Q: What does HSE give for Cd6S2SeTe3 [P3m1] (-1% uniaxial strain along [0001])?
A: The volume per atom is 30.7 A^3/atom.

Q: What does r²SCAN give for Nb₅MoSb₂ [P4̄m2]?
A: The volume per atom is 18.0 A^3/atom.

Q: What does r2SCAN+rVV10 give for La₄GeAs₂ [I4̄2d]?
A: The volume per atom is 28.1 A^3/atom.

When Zr3Ga2 (P4/mbm) is measured, the volume is 19.94 Å³/atom (diffraction).
Task: estimate the r²SCAN result for Zr₃Ga₂ [P4/mbm].
Answer: volume per atom 20.0 A^3/atom